Computed values

compound, space group, system, functional, result, lab value
TiAg2Al, "P4mm, tetragonal", -, DFT-r2SCAN, elastic tensor component C13 96.36 GPa; elastic tensor component C33 138.2 GPa; elastic tensor component C44 64.37 GPa; Voigt-Reuss-Hill Poisson ratio ν_VRH 0.317; polycrystalline P-wave velocity 4.930 km s⁻¹; polycrystalline shear wave velocity 2.551 km s⁻¹, -
GaInN2, P3m1, -, PBEsol on HSE06 bands+SOC, "300 K electron mobility averaged over x, y and z 1697 cm²/Vs; 300 K electron mobility parallel to the basal plane 1599 cm²/Vs; c-axis electron mobility at room temperature 1892 cm²/Vs; orientation-averaged mobility of holes at room temperature 48.32 cm²/Vs; hole mobility perpendicular to the c axis at room temperature 55.95 cm²/Vs; hole mobility μh along [001] at room temperature 33.05 cm²/Vs", -
KCuTe2, "P4/nmm, tetragonal", -, "r²SCAN+rVV10, from the optical spectrum", conduction-electron plasma energy 5.08 eV, -
Ti2TaGe2, "P4/mbm, tetragonal", -, DFT-r2SCAN, formation enthalpy -0.6 eV/atom, -
frankdicksonite (BaF2), -, at 5 GPa, DFT-PBEsol, mean atomic volume 18 Å^3/atom, BaF2 (Fm-3m) at ambient pressure: volume = 19.86 Å³/atom (diffraction)
La6ZnIn, "P4/mmm, tetragonal", -, r²SCAN+rVV10, net magnetic moment μ 0.0 μB per atom, -
Mo3NbN4, "P4/mmm, tetragonal", using the Ti3NbN4 cell parameters, DFT-PBE, calculated band gap Eg 0.0 eV, -
BiGeSbO6, "P312, trigonal", -, DFT-r2SCAN, Fröhlich polaron coupling constant αe of conduction-band electrons 1.90; electron Fröhlich polaron binding energy E_pol 110.5 meV; Fröhlich coupling constant for holes 2.29; large hole polaron binding energy 134.3 meV; high-frequency dielectric constant ε∞ used in the polaron model 4.63; ε_static (polaron model input) 24.6, -
hexagonal close-packed La, -, at 2 GPa, DFT-r2SCAN, "D(E) averaged from about 0.2 eV below to about 0.2 eV above EF 1.679 states/eV per atom; directionally averaged bare plasma frequency 5.130 eV; ωp (basal plane) 4.868 eV; c-axis Drude plasma frequency 5.616 eV; bulk resistivity × MFP, directional mean 9.362 10⁻¹⁶ Ω m²; ρ0λ within the basal plane 10.74 10⁻¹⁶ Ω m²", -
cubic InP (110), "F-43m, cubic", slab thickness = 8.4 Å, PBE0@PBE, calculated band gap Eg 2.5 eV, bulk InP (F-43m): band gap = 1.35 eV (300 K)
LiMnGe, "P21/m, monoclinic", -, DFT-r2SCAN, mass per unit volume 4.65 g/cm³; E_coh 3.16 eV/atom; total DOS at the Fermi energy 0.273 per eV per atom, -
Ga2AlSbAs2, I-4m2, -, DFT-PBEsol, lowest zone-centre optic mode frequency (negative when imaginary) 53.86 1/cm; average κL at room temperature 20.18 W/(m K); in-plane (⊥ c) lattice thermal conductivity at room temperature 23.69 W/(m K); directionally averaged lattice thermal conductivity at room temperature without isotope scattering 20.46 W/(m K), -